CuZnAsBr (R3m), sheet, 2 layers by GGA-PBEsol → electronic density of states near the Fermi level (within about 0.2 eV) 0.246 states/eV per atom
ordered CdS₀.₇₅Se₀.₂₅ (#160) by PBE+D3(BJ) → directional harmonic mean hole mass ⟨1/mh*⟩⁻¹ 0.306 m₀
NaSrSb (#194) by r2SCAN meta-GGA → magnetization M 0.00 μB per atom
GaAs doped to 10^17 cm⁻³ with zinc and grown at 800 °C with the anion chemical potential a fraction 0 of the way from the anion-poor to the anion-rich limit by HSE (33% exact exchange) defect energies with PBEsol corrections in mass action (remark: an upper limit) → log₁₀ of the charge carried by compensating defects in e per cm³ 12
CdI2-type tin diselenide by HSE06 hybrid DFT → calculated direct band gap 1.383 eV [observed: smallest direct gap 1.62 eV (CdI2 type (C6), direct transition, optical absorption)]
La₂MgO₄ (#64) by r2SCAN meta-GGA → magnetization M 0.00 μB per atom
NaNiO₂ (sodium nickel oxide) (#14), double counting: following, kelvin: 600 by PBEsol+DMFT at 600 K, paramagnetic → DMFT long-time local moment along one axis in the paramagnetic state, maximum over sites 1.0 μB, highest DMFT-calculated instantaneous local moment along the quantization axis 1.38 μB
zinc-blende indium phosphide (#216), -2% uniaxial strain parallel to [111] by PET-OMat-S+D3(BJ) (machine-learned potential) → volume per atom 25.3 Å³ per atom [observed: unstrained InP (F-43m): volume 25.27 Å³/atom (diffraction)]
SnSSe (#156), 2D form, 3-layer-thick film by PBE+D3 → energy of cleavage 0.30 J m-2
kesterite copper cadmium germanium sulfide (#82) by r2SCAN meta-GGA → magnetization M 0.00 μB per atom
GdAu4In (F-43m) by r2SCAN meta-GGA (remark: the magnetic order is undecided) → maximum local magnetic moment 7.09 μB, spontaneous magnetization 0.00 T, magnitude of the spin polarisation of the Fermi-level density of states 0.0 %, energy of the lowest non-ferromagnetic order relative to the ferromagnetic state -3 meV per magnetic atom
GaNbS2Se2 (Pm), sheet, 1 layer by PBE+D3(BJ) → energy of cleavage 0.41 J m-2
ordered Na₀.₅Li₁.₅Pb (#62) by r2SCAN meta-GGA → magnetization M 0.00 μB per atom
Na₂CrSe₂ (#63) by GGA-PBE → density 3.50 g/cc, energy relative to competing phases 121 meV atom⁻¹, cohesive energy Ec 3.04 eV per atom
FeIrS₄ (#14) by r2SCAN meta-GGA → density 7.30 g/cc, energy relative to competing phases 82 meV atom⁻¹, cohesive energy Ec 4.37 eV per atom, DOS(EF) 0.53 per eV per atom
VHfTaSe₆ (#156), +1.5% (0001) biaxial strain by PBE+D3(BJ) → lattice strain perpendicular to the (0001) planes -0.911 %